| crystal | space group | system | functional | remark | result | measured |
|---|---|---|---|---|---|---|
| HfNiSi | F-43m | - | SCAN | without LO-TO splitting | highest-frequency Γ mode without LO–TO splitting 311 cm⁻¹ | - |
| ordered NbW0.5Mo0.5S4 | Pmm2 | - | rev-vdW-DF2 | doubtful: the average over energy may be far from the value at the Fermi level itself, and can even change the other way | N(E) within ~0.4 eV of EF 0.444 states/eV per atom | - |
| ZnIn2S4 | P3m1 | start: r²SCAN | G0W0 from r2SCAN | - | smallest direct quasiparticle gap from G0W0 on top of r2SCAN 1.36 eV; minimum direct gap minus fundamental gap from G0W0 on top of r2SCAN 0.00 eV | ZnIn2S4 (hexagonal, P63mc): band gap = 2.5 eV (powder, 300 K, UV-Vis diffuse reflectance) |
| B2NP | Cm | - | PBE+D3 | - | minimum optical phonon frequency ω_min at the Γ point (imaginary modes negative) 279.7 cm⁻¹ | - |
| TiFeCoGe | F-43m | double counting: fixed, kelvin: 600 | PBEsol+DMFT at 600 K with a fixed double counting | - | share of the density of states projected onto magnetic ions at the poorer gap edge in dynamical mean-field theory (0 if there is no gap or a wide band sets it) 0.0 % | - |
| ordered W0.5Mo0.5Te2 | Pmn21 | ultrathin sheet, thickness 1 layer | PBE+D3(BJ) | - | energy of cleavage 0.58 J m⁻² | - |
| ordered Ge0.5Si0.5O2 | P21 | ε = +1.5% along [100], all other strain components zero | DFT-r2SCAN | - | strain energy per atom 0.105 meV atom⁻¹; σ_uniaxial (tensile > 0) 0.761 GPa | - |
| B1 BaS | - | - | DFT-PBEsol | - | elastic modulus C44 18.48 GPa; polycrystalline Poisson's ratio ν (Hill average) 0.261; polycrystalline P-wave velocity 4.308 km/s; polycrystalline shear wave velocity 2.451 km/s; ΘD (elastic) 255.8 K | - |
| TiFe3Co8Al4 | Pm-3m | double counting: fixed, kelvin: 1200 | PBEsol+DMFT at 1200 K with a fixed double counting | - | share of the density of states projected onto magnetic ions at the poorer gap edge in dynamical mean-field theory (0 if there is no gap or a wide band sets it) 0.0 % | - |
| CoMn2O5(OH) | Pmn21 | - | r2SCAN+rVV10 | - | modulus of rigidity 146 GPa; Young's modulus (Y) 358 GPa | - |
| BeSiF6 | Imm2 | - | DFT-HSE06 | - | calculated bandgap 9.60 eV | - |
| AcRu2As2 | I4/mmm | - | linear response in PBEsol | - | λep 0.74 | - |
| ThMn2 | Fd-3m | - | DFT-r2SCAN | - | ΔEf -0.02 eV per atom | - |
| gray tin (Sn) | - | uniaxially strained by +2% along [111] | PET-OMat-S (machine-learned potential) | - | minimum optical phonon frequency ω_min at the Γ point (imaginary modes negative) 174.2 cm⁻¹ | - |
| LaZnPO | P4/nmm | - | Boltzmann equation in PBEsol | - | isotropic average of κph at room temperature from the Peierls-Boltzmann equation at the PBEsol level 8.24 W/(m K) | - |
| ZrPtGe | F-43m | uniaxially strained by -3% along [110] | SevenNet-l3i5 (machine-learned potential) | without LO-TO splitting | highest-frequency Γ mode without LO–TO splitting 192 cm⁻¹ | - |